{"compound": "orthorhombic ytterbium orthoaluminate", "method": "r²SCAN", "spontaneous magnetization [T]": 0.23, "observed": "saturation moment per atom = 0.76 μB (2 K, angle-dependent magnetisation at 5 T)"}
{"compound": "YTiTaO6 (yttrium titanium tantalate)", "space_group": "P21/c", "method": "r²SCAN", "electric field gradient (EFG) V_zz at yttrium nuclei [×10²¹ V/m²]": -4.01, "η_Q(Y)": 0.50, "electric field gradient (EFG) V_zz at titanium nuclei [×10²¹ V/m²]": -3.45, "η_Q(Ti)": 0.20, "unsigned quadrupole coupling constant (QCC) of Ti [MHz]": 20.6, "highest pure quadrupole resonance frequency of titanium [MHz]": 4.40}